When AlSn2TaO6 (P-31c) is calculated with HSE06, the volume is 17.5 Å3/atom. We ran LDA on Ga4P2AsSb (P-42m) and found that its volume is 22.2 Å3/atom. When Ta11W3Pt2Se2 (P4mm) is calculated with r²SCAN+rVV10, the volume is 17.5 Å3/atom. We ran r²SCAN+U on Th3UO8 (R-3m) and found that its volume is 14.4 Å3/atom. We ran r2SCAN on MgB (P6_3/mmc) and found that its volume is 12.6 Å3/atom. When LiF (Fm-3m) is measured, the volume is 8.17 Å³/atom (diffraction). When LiF (Fm-3m) is calculated with LAK, the volume is 7.9 Å3/atom. When Ba2HfZrO6 (P4/mmm) is calculated with MACE-MPA-0 (machine-learned potential), the volume is 15.1 Å3/atom. We ran r²SCAN+rVV10 on double perovskite Ba2ScNbO6 (Fm-3m) and found that its volume is 13.8 Å3/atom. When L12 ScAl3 (Pm-3m) is calculated with r2SCAN, the volume is 17.0 Å3/atom. Experimentally, MgMoO4 (C2/m) has a volume of 13.23 Å³/atom (293 K, diffraction). We ran BEEF-vdW on MgMoO4 (P-42_1m) and found that its volume is 11.4 Å3/atom. We ran PET-MAD-S 1.6 (machine-learned potential) on PbTiO4 (Cmmm) (-1.2% (001) biaxial strain) and found that its volume is 12.0 Å3/atom. When RuVN (P3m1) is calculated with r²SCAN+rVV10, the volume is 10.2 Å3/atom. Experiment gives AlCu (C2/m) a volume of 14.03 Å³/atom (diffraction). We ran LDA on AlCu (P3m1) and found that its volume is 13.1 Å3/atom. When LaCoO3 (Pm-3m) is measured, the volume is 11.15 Å³/atom (diffraction). When rhombohedral LaCoO3 is calculated with r2SCAN, the volume is 11.0 Å3/atom. Experiment gives ZnS (F-43m) a volume of 19.09 Å³/atom (diffraction). When cubic ZnS is calculated with PBEsol, the volume is 19.2 Å3/atom. When HfPdSn (F-43m) is measured, the volume is 20.83 Å³/atom (diffraction). We ran PBEsol on half-Heusler HfPdSn (F-43m) and found that its volume is 20.6 Å3/atom. Experiment gives unstrained Ti (P63/mmc) a volume of 17.66 Å³/atom (diffraction). When omega-Ti (+1% [1-100] uniaxial strain) is calculated with PBEsol, the volume is 16.5 Å3/atom. We ran r2SCAN on SrMg2Pd2 (P4/nmm) and found that its volume is 22.2 Å3/atom. When NaCrSe2 (R-3m) is measured, the volume is 20.50 Å³/atom (300 K, diffraction). We ran r2SCAN on NaCrSe2 (R-3m) and found that its volume is 20.7 Å3/atom. When YScCl3 (C2/m) is calculated with r²SCAN+rVV10, the volume is 24.2 Å3/atom. When K2SrCd3 (P63/mmc) is calculated with PBE, the volume is 38.1 Å3/atom. When WB2O6 (Cm) is calculated with PBEsol, the volume is 15.1 Å3/atom. As measured, MnSe2 (Pa-3) has a volume of 22.02 Å³/atom (diffraction). When 1T-MnSe2 is calculated with r2SCAN, the volume is 22.2 Å3/atom. We ran r2SCAN on ordered Hf0.5Ti0.5F3 (Fm-3m) and found that its volume is 17.3 Å3/atom.